Simulation summary

Within r²SCAN+rVV10, a Pnma ThSe₂(100)/F4̄3m InSb(110) stack is found to have a work of separation of 0.256 J/m², a shortest distance across of 2.59 Å and an interface dipole of 1.35 eV.

Measurements on C14H8Se2 (P21/c) find a volume of 12.07 Å³/atom (298 K, diffraction). Within rVV10, C₁₄H₈Se₂ (P2₁/c) is found to have a volume of 11 Å³/atom.

O-site N (N_{O}) in C₁₀H₈Cl₄O₆Pb (C2/c) (site 8f at 0.12 0.09 0.71) was studied in r²SCAN+rVV10 with HSE06 band edges, where its zero phonon line (electron capture at charge 0) equals 2.75 eV, its relaxation energy (electron capture at charge 0) equals 1.35 eV, its mean phonon energy (electron capture at charge 0) equals 79 meV, its classical barrier to nonradiative capture (electron capture at charge 0) equals 0.37 eV, its emission peak if radiative (electron capture at charge 0) equals 1.40 eV and its emission width at 300 K (electron capture at charge 0) equals 0.81 eV.

C1 Mn2 Ni1 Zn1 (P4/mmm) (spins up-up-down) was studied in DFT (PBEsol), where its mean distance to the nearest neighbour equals 2.042 Å.

Within r²SCANh, vacancy-ordered double perovskite Cs2TeBr6 (Fm-3m) is found to have a theoretical least direct gap of 2.96 eV.

a P4₁2₁2 SiO₂(001)/P4₂/mnm MoO₂(001) stack was studied in r²SCAN+rVV10 (remark: an idealized interface; this method failed its lab check), where its inverse interface capacitance with frozen ions equals 0.2 m²/F and its added equivalent oxide thickness with frozen ions equals 0.1 Å.

NiAs-type PdTe was studied in r2SCAN meta-GGA, where its net magnetic moment equals 0.0 μB/atom.

Zn3Al2S5Se (R3) (-1.5% biaxial strain in the (0001) plane, other dimensions held) was studied in r2SCAN meta-GGA, where its energy relative to the unstrained cell equals 3.683 meV/atom and its mean in-plane stress, positive in tension equals -1.909 GPa.

Within DFT (PBEsol), Ta-site Ag (Ag_{Ta}) (site 1 of 2) in O11 Sr1 Ta4 (P6₃22) (1 in 8) is found to have a substitution energy of 12.8 eV.

As2 La6 S3 Sb1 (C2/m) was studied in r²SCAN+rVV10, where its bulk modulus equals 75 GPa.

Measurements on Ge1 Te5 Tl2 (P4/mbm) find a band gap of 0.17 eV (Seebeck curve shape). Ge1 Te5 Tl2 (P4/mbm) was studied in r²SCAN+rVV10, where its theoretical band gap equals 0.0 eV.

Within DFT (PBEsol), Ba1 Sn2 Te4 Tl2 (C2/m) (-1.5% uniaxial strain along [010]) (remark: without LO-TO splitting) is found to have a highest zone-center phonon frequency of 145 cm-1.

Within r2SCAN meta-GGA, Ba4Pd3 (R-3m) is found to have a shear modulus of 11.1 GPa, a Young's modulus of 29.7 GPa, a Poisson ratio of 0.33, a density of 6.20 g/cm³, a hydrostatic bulk modulus of 29.4 GPa and a universal anisotropy index of 1.7.

La3Zn2Al3 (Cmcm) was studied in r2SCAN meta-GGA, where its formation energy equals -0.5 eV/atom.

Within r²SCAN+rVV10 with HSE06 band edges, Se-site As (As_{Se}) in zinc-blende MgSe (F4̄3m) (in the growth that favours it most) is found to have a formation energy with Fermi level in mid gap of 1.33 eV.

Within DFT (PBEsol), Al2 Ca1 F8 (P2₁/m) is found to have a theoretical least direct gap of 6.95 eV.